First-principles data

We ran HSE06+D3(BJ) on AsFO [#4] and found that its theoretical direct gap Eg,dir is 5.802 eV.
We ran r2SCAN on AuGe4Pt3Sr2 [#115] and found that its heat of formation is -0.77 eV per atom.
We ran r2SCAN+rVV10 on CuSbS2 [C2/c] and found that its energy above the convex hull is 158 meV/atom, its cohesion energy is 3.44 eV per atom, its mass density is 4.05 g cm⁻³ and its formation energy E_f calculated with spin–orbit coupling (SOC) is -0.166 eV per atom. Measurements on CuSbS2 (Pnma) find a formation enthalpy of -126.9 kJ/mol (powder, 298 K, EMF with a Cu+ solid electrolyte). Measurements on CuSbS2 (chalcostibite, Pnma) find a density of 4.95 g/cm³ (natural mineral).
We ran r2SCAN+rVV10 on C12H13NOS [#4] and found that its elastic stiffness constant C11 is 16.8 GPa, its elastic stiffness constant C12 is 8.5 GPa, its elastic stiffness constant C13 is 10.3 GPa, its elastic stiffness constant C22 is 12.4 GPa, its elastic stiffness constant C23 is 6.8 GPa and its elastic stiffness constant C33 is 17.6 GPa.
We ran HSEsol on ordered Ge0.2Si0.8C [#82] and found that its theoretical band gap is 2.26 eV.
When CsI8PuRb2 [#10] is calculated with r2SCAN+U, the centre of gravity of the occupied Pu 5f states with respect to the Fermi energy is -2.12 eV, the per-atom electron population of the occupied I(5p) states is 5.3 and the centre of gravity of the occupied I 5p states with respect to the Fermi energy is -1.61 eV.
We ran r2SCAN on Mg7In [P-6m2] and found that its D(E) averaged from about 0.2 eV below to about 0.2 eV above EF is 0.391 states/eV per atom.
We ran r2SCAN on Ag4CuLa5 [#123] and found that its La–Cu nearest-neighbor distance is 3.18 Å and its La–Ag nearest-neighbor distance is 3.29 Å.
When AuCuLaPd [#160] is calculated with r2SCAN, the imaginary part of the dielectric constant due to interband transitions at 0.5 eV is 70, the imaginary part of the dielectric constant due to interband transitions at 0.75 eV is 51, the imaginary part of the dielectric constant due to interband transitions at 1 eV is 36, the imaginary part of the dielectric constant due to interband transitions at 1.25 eV is 24, the imaginary part of the dielectric constant due to interband transitions at 1.5 eV is 20 and the imaginary part of the dielectric constant due to interband transitions at 2 eV is 16.
When Cs3GaSe3 [#14] (for T = 300 K) is calculated with r2SCAN+rVV10, the phonon frequency below which 50% of the heat is carried is 18 cm^-1 and the phonon frequency below which 90% of the heat is carried is 67 cm^-1.
When Ga2NbZr2 [#127] is calculated with r2SCAN, the bulk resistivity times mean free path along the axis where the product is largest is 19.4 ×10⁻¹⁶ Ω m².
When Si4Ta3V2 [#14] is calculated with optB88-vdW, the D(E) averaged from about 0.4 eV below to about 0.4 eV above EF is 0.647 states/eV per atom.
We ran r2SCAN on Cd2Si2AsP3 [C2] and found that its Si–P nearest-neighbor distance is 2.26 Å, its Si–As nearest-neighbor distance is 2.35 Å and its Cd–P nearest-neighbor distance is 2.56 Å.
We ran HSE06 on a Mg2SiSnSr(100) slab [#107] (4.6-Å-thick slab) (remark: doubtful: it includes the strain energy of another functional's geometry) and found that its E_surf is 0.79 J/m^2.
We ran r2SCAN on Au6SnZn5 [#10] and found that its real part of the relative permittivity at 633 nm is -20 and its ε2 at 633 nm is 17.
When Fe14GeIr [#65] is calculated with r2SCAN, the per-atom electron population of the occupied Fe(3d) states is 6.7, the centre of gravity of the occupied Fe 3d states with respect to the Fermi energy is -2.52 eV, the per-atom electron population of the occupied Ir(5d) states is 8.1, the centre of gravity of the occupied Ir 5d states with respect to the Fermi energy is -3.60 eV, the per-atom electron population of the occupied Ge(4s) states is 1.5 and the centre of gravity of the occupied Ge 4s states with respect to the Fermi energy is -9.92 eV.